Computed values

Pb2MgSn2Te5 (R-3m) was studied in r2SCAN, where its computed min. direct gap equals 0.716 eV.
SrMg2O3 (Immm, no. 71) was studied in HSE06, where its computed min. direct gap equals 4.922 eV.
Within r2SCANh, SnPbGe4Si10 (Amm2, no. 38) (-0.75% (010) biaxial strain) is found to have a computed min. direct gap of 0.987 eV.
rock-salt cadmium selenide (under 0.5 GPa pressure) was studied in HSE06 (remark: doubtful), where its computed min. direct gap equals 1.853 eV. As measured, CdSe (hexagonal, P63mc) at ambient pressure has a band gap of 1.74 eV.
the MgPbSnSe3(11-20) surface (P3m1, no. 156) (film 6.2 angstroms in thickness) was studied in TASK, where its computed min. direct gap equals 1.313 eV.
HfSnPtSe6 (Cm) (on the lattice of TiSnPtSe6) was studied in GW (G0W0 from HSE06), where its computed min. direct gap equals 1.768 eV.
Within r2SCAN, RbNaZnTe2 (C2/c, no. 15) is found to have a computed min. direct gap of 2.367 eV.
tin disulfide (SnS2) (Fd-3m, no. 227) was studied in HSE06, where its computed min. direct gap equals 2.219 eV. Experimentally, SnS2 (P-3m1) has a smallest direct gap of 2.88 eV (optical measurement).
Within LC-ωPBE, PbCd3S4 (Pm, no. 6) (+2.25% (001) biaxial strain) is found to have a computed min. direct gap of 7.152 eV.
zinc-blende cadmium sulfide ([111] axis strained uniaxially by -1.5%) was studied in vdW-DF2, where its computed min. direct gap equals 0.620 eV. In experiments on unstrained CdS (sphalerite, F-43m), the band gap is 2.4 eV.
Within PBE0, Hg6S2SeTe3 (P3m1, no. 156) (remark: doubtful: the run may have ended in a false, metastable or unconverged electronic or spin state) is found to have a computed min. direct gap of 0.593 eV.
Mg2SnSiN4 (I-4, no. 82) was studied in evGW@r2SCAN, where its computed min. direct gap equals 4.353 eV.
Li4TeSeS4 (C2/m, no. 12) was studied in SCAN+rVV10, where its computed min. direct gap equals 1.625 eV.
Within RS-DDH, Zn4InGaO7 (P63/mmc) is found to have a computed min. direct gap of 3.422 eV.
Cs2Ca2PAs (P4mm, no. 99) (lattice fixed to that of Cs2Sr2PAs) was studied in HSE06, where its computed min. direct gap equals 1.942 eV, its isotropic shear modulus μ (Hill approximation) equals 9.30 GPa, its Hill-averaged Young's modulus equals 22.59 GPa, its c11 equals 36.21 GPa, its c12 equals -0.52 GPa and its c13 equals 7.29 GPa.
Ga5P3As2 (I-4m2, no. 119) was studied in PBE0, where its computed min. direct gap equals 2.676 eV. In the lab, GaP0.6As0.4 (alloy, F-43m) shows a smallest direct gap of 2.16 eV (polycrystal, 1e+17 carriers per cm³, 300 K, electroreflectance).